- zinc blende BP in #216, +2.4% uniaxial strain parallel to [111]: PBE0 theoretical VBM–CBM gap 2.8 eV; vs measured: unstrained BP (F-43m): band gap = 2.1 eV
- C in Fd-3m, +1% biaxial strain in the (001) plane: PBEsol lowest optical-branch frequency at the BZ center (negative for an imaginary mode) 1281 cm⁻¹
- alpha-Sn in Fd-3m, -0.8% biaxial strain in the (110) plane: GFN1-xTB (tight binding) cell volume per atom 34 Å3/atom; vs measured: unstrained Sn (Fd-3m): volume = 34.19 Å³/atom (diffraction)
- Ga(NH3)2Cl3 in #12: the Bethe-Salpeter equation (on r²SCAN's bands) first bright exciton's total oscillator strength 0.59 per nm³, E(S1) − E(T1) 302.4 meV, oscillator strength of the first bright exciton along its strongest polarization direction 1.8 per nm³, S1 exciton binding energy (BSE) 1.002 eV, E(first bright exciton) − E(S1) 0.000 meV
- LiHSO4 in #1: r²SCAN+rVV10 cell volume per atom 11 Å3/atom
- KRhO3 in #221: r²SCAN net magnetization 0.5 μB per atom
- Ca2Fe(CN)6 in #162: r²SCAN+rVV10 heat of formation -0.4 eV/atom
- Pb2ZnWO6 in #146: HSE06 heat of formation -1.6 eV/atom
- sphalerite-type CdTe, -2.4% (001) biaxial strain: PBE+D3(BJ)+SOC theoretical VBM–CBM gap 0.4 eV; vs measured: unstrained CdTe (sphalerite, F-43m): band gap = 1.5 eV (at Γ)
- ScInN2 (110) surface in #123, 6.9 Å thin film: PBE surface energy γ 0.9 J/m2
- KAlSe2 in I-42d: r²SCAN net magnetization 0.0 μB per atom
- PbHgI4 in #8: r²SCAN+rVV10 mass per unit volume 6.10 g/cm³
- CaB8O6 in #147: r²SCAN mass per unit volume 2.21 g/cm³, signed distance to the hull of all other phases (positive above) 342 meV per atom, cohesive energy per atom 6.24 eV/atom
- trigonal kalsilite (KAlSiO4): r²SCAN net magnetization 0.0 μB per atom
- Mg5InGa in #123, wavelength: 250, thickness: 10: PBEsol CIE 1976 colour parameter b* -1, chroma 2, planar-surface αs 25 %, visible light transmittance of a film 10 nm thick 11 %, width of the energy window where the principal components of Re ε differ in sign 0.00 eV, absolute reflectance anisotropy between polarizations at 250 nm 2 points
- SiO2 in I-42d: r²SCAN mass per unit volume 2.99 g/cm³, signed distance to the hull of all other phases (positive above) 94 meV per atom, cohesive energy per atom 6.38 eV/atom; vs measured: SiO2 (amorphous, fused quartz): density = 2.2 g/cm³ (298 K); SiO2 (phase not stated): cohesive energy = 433 kcal/mol